Crystal	Symmetry	expt.	Functional	Volume per atom [Å^3/atom]
KInTe$_{2}$	I4/mcm	volume 33.53 Å³/atom (diffraction)	HSE06	35.4
K$_{3}$AgO$_{2}$	Ibam	K3AgO2 (P212121): volume 21.24 Å³/atom (diffraction)	PBEsol	20.1